TlHgAsS3 (Cmce, #64) by r2SCAN+rVV10 -> electron mass (along c) 0.24 m_e, electron mass (along a) 0.90 m_e, electron mass (along b) 1.1 m_e
Mg3Ag4Zn2 (C2/m, #12) by DFT (r2SCAN) -> field gradient Vzz (Zn) 0.39 ×10²¹ V/m², field gradient's asymmetry (Zn) 0.16, quadrupole coupling size (Zn) 1.15 MHz, highest NQR line (Zn) 0.343 MHz
RbZn2BO3Cl2 (R32, #155) by MACE-MPA-0 (machine-learned potential) -> energy of formation -2.0 eV/atom
Ag2AlF6 (P2_1/c, #14) by DFT (r2SCAN) -> mean Bader basin volume (Ag) 17.3 Å³, mean Bader basin volume (Al) 3.0 Å³, mean Bader basin volume (F) 13.9 Å³
Ti4P3S (P-6m2, #187) by DFT-PBEsol -> density 4.36 g/cm³, energy above competing phases 68 meV/atom, states at Fermi level 0.83 per eV per atom
HfZr3S8 (R-3m), at 300 K by r2SCAN+rVV10 -> median free path (heat carriers) 120 nm, median speed (heat carriers) 3.2 km/s, median lifetime (heat carriers) 39 ps
C7H11NO3S (Cc) by r2SCAN+rVV10 -> volume 8 Å³/atom; vs lab value: volume 8.60 Å³/atom (150 K, diffraction)
Ag3TeSe2 (P21/m) by r2SCAN+rVV10 -> states at Fermi level with spin-orbit coupling 0.37 per eV per atom
BiSbTe5 (Cm, #8) by rVV10 -> lowest optical phonon at the zone centre (negative if imaginary) 33.83 cm⁻¹
CuAu4Si (P-1) by DFT (r2SCAN) -> bulk modulus 128 GPa
Ca6Zn2O (P2_1/c, #14) by DFT (r2SCAN) -> bulk modulus 28 GPa
Ca3(BO3)As (P6_3/mmc, #194), electron transport by r2SCAN+SOC -> Seebeck coefficient at 900 K (doping 1e+18 per cm³) -746 μV/K, Seebeck coefficient at 900 K (doping 1e+19 per cm³) -548 μV/K, Seebeck coefficient at 900 K (doping 1e+20 per cm³) -353 μV/K, Seebeck coefficient at 900 K (doping 1e+21 per cm³) -174 μV/K
ZnIn2SeS3 (P2/m, #10) by r2SCAN+rVV10 shifted to the HSE06 gap -> calculated onset above band gap 0.19 eV, onset of direct absorption at 10 per μm 3.32 eV, direct absorption at 589 nm 0.00 per μm, efficiency of an ideal solar cell 0.5 μm thick by direct absorption 15.2 %
SrLaTa2O3N3 (R32), (01-15) surface by DFT (r2SCAN) -> surface energy 1.4 J/m2
Sc2Pd2Sn (100) (P4/mbm, #127), thickness t = 15.0 Å by MS1 -> density of states within about 0.2 eV of the Fermi level 0.484 states/eV per atom
K2NaAlSb2 (Ibam, #72) by r2SCAN+rVV10 -> energy above hull 0.0 meV/atom, cohesive energy 2.66 eV/atom, density 3.23 g/cm³, formation energy with spin-orbit coupling -0.607 eV/atom
BaLaB12 (P4/mmm, #123) by DFT (r2SCAN) (remark: metallic, and in good metals electrons carry most of the heat) -> bulk over shear modulus 1.16, longitudinal sound speed 8.87 km/s, transverse sound speed 5.61 km/s, mean sound speed 6.18 km/s, Debye temperature 836 K, minimum lattice thermal conductivity 2.3 W/(m K)
fcc Rh(111) on orthorhombic Cu3Sn(100) by r2SCAN+rVV10 -> work of separation 4.09 J/m², shortest distance across 2.64 Å, contact potential 0.409 eV
Na2(NH3)2B12H12 (P-3m1) by r2SCAN+rVV10 -> field gradient Vzz (Na) -1.81 ×10²¹ V/m², field gradient's asymmetry (Na) 0.00, quadrupole coupling size (Na) 4.56 MHz, highest NQR line (Na) 2.28 MHz, field gradient Vzz (N) -7.60 ×10²¹ V/m², field gradient's asymmetry (N) 0.00
chalcopyrite magnesium germanium diarsenide by DFT (r2SCAN) -> band gap's slope at 300 K -0.48 meV/K, band gap's zero point shift -75 meV, band gap's shift at 300 K -174 meV, band gap's change from 0 to 300 K -99 meV, mean electronic permittivity 10.00
MgNi6P4 (P-6m2, #187) by DFT (r2SCAN) -> absorption of a small sphere in water (400 to 700 nm) 17 μm²/μm³, absorption of a small sphere in water (700 to 1350 nm) 6.8 μm²/μm³
BaFeTe3 (C2, #5) by DFT (r2SCAN) -> net moment 0.0 μB/atom
Ti2CrCo (P4/mmm, #123) by DFT (r2SCAN) -> plasma frequency 4.79 eV, rms Fermi velocity 3.78 ×10⁵ m/s, resistivity times mean free path 8.99 ×10⁻¹⁶ Ω m², lowest plasma frequency 4.63 eV, highest plasma frequency 5.10 eV, resistivity times mean free path along best axis 8.04 ×10⁻¹⁶ Ω m²
C34H24N6O10Zn2 (P-1) by r2SCAN+rVV10 -> field gradient Vzz (Zn) 1.83 ×10²¹ V/m², field gradient's asymmetry (Zn) 0.85, quadrupole coupling size (Zn) 5.41 MHz, highest NQR line (Zn) 1.47 MHz